{"compound": "Pt2Au3", "space_group": "#166", "system": "+2% (0001) biaxial strain", "method": "r²SCAN", "remark": "without LO-TO splitting", "ω_max(Γ) [cm⁻¹]": 165}
{"compound": "Be2CuAlTe4", "space_group": "#121", "system": "at a pressure of 4.5 GPa", "method": "vdW-DF2", "remark": "without LO-TO splitting", "ω_max(Γ) [cm⁻¹]": 463}
{"compound": "ordered Si0.5Sn0.25Ge0.25", "space_group": "#9", "system": "uniaxial [001] strain of -2%", "method": "HSEsol", "remark": "without LO-TO splitting", "ω_max(Γ) [cm⁻¹]": 512}
{"compound": "InGaBAlP4", "space_group": "#6", "system": "uniaxial [001] strain of -1.2%", "method": "PBEsol", "remark": "without LO-TO splitting", "ω_max(Γ) [cm⁻¹]": 636}
{"compound": "CaBiTe3", "space_group": "C2/m", "method": "PBEsol", "remark": "without LO-TO splitting", "ω_max(Γ) [cm⁻¹]": 166}
{"compound": "ordered Mg0.25Cd0.75Se0.25Te0.75", "space_group": "#160", "system": "[11-20], [0001] shear strain component = +2.4%", "method": "PBEsol", "remark": "without LO-TO splitting", "ω_max(Γ) [cm⁻¹]": 249}
{"compound": "ordered In0.25Al0.75N", "space_group": "#38", "system": "-1.5% (001) biaxial strain", "method": "r²SCAN", "remark": "without LO-TO splitting", "ω_max(Γ) [cm⁻¹]": 773}
{"compound": "ordered Mg0.5Zn0.5O", "space_group": "#33", "method": "r²SCAN", "remark": "without LO-TO splitting", "ω_max(Γ) [cm⁻¹]": 578}
{"compound": "aluminum monoselenide", "space_group": "#194", "method": "r²SCAN+rVV10", "remark": "without LO-TO splitting", "ω_max(Γ) [cm⁻¹]": 461}
{"compound": "CaAuGe", "space_group": "#187", "system": "fixed BaAuGe cell", "method": "r²SCAN", "remark": "without LO-TO splitting", "ω_max(Γ) [cm⁻¹]": 161}
{"compound": "CsLi2Cl2I", "space_group": "#11", "method": "MACE-MPA-0 (machine-learned potential)", "remark": "without LO-TO splitting", "ω_max(Γ) [cm⁻¹]": 442}
{"compound": "Sc6Sn2N", "space_group": "#225", "method": "SevenNet-0 (machine-learned potential)", "remark": "without LO-TO splitting", "ω_max(Γ) [cm⁻¹]": 329}
{"compound": "rhombohedral BTO", "space_group": "#160", "system": "at a pressure of 8 GPa", "method": "PET-OMAD-S (machine-learned potential)", "remark": "without LO-TO splitting", "ω_max(Γ) [cm⁻¹]": 491, "observed": "BaTiO3 (R3m) at ambient pressure: highest zone-centre phonon = 522 cm⁻¹ (single crystal, Raman scattering)"}
{"compound": "La2SnO2S3", "space_group": "#62", "method": "r²SCAN", "remark": "without LO-TO splitting", "ω_max(Γ) [cm⁻¹]": 519}
{"compound": "Zn3PI3", "space_group": "#6", "system": "uniaxial [100] strain of -1.2%", "method": "PBEsol", "remark": "without LO-TO splitting", "ω_max(Γ) [cm⁻¹]": 384}
{"compound": "Li3Ti3Ir3SnSi2", "space_group": "Imm2", "system": "+1.5% biaxial strain in the (100) plane", "method": "HSE06", "remark": "without LO-TO splitting", "ω_max(Γ) [cm⁻¹]": 492}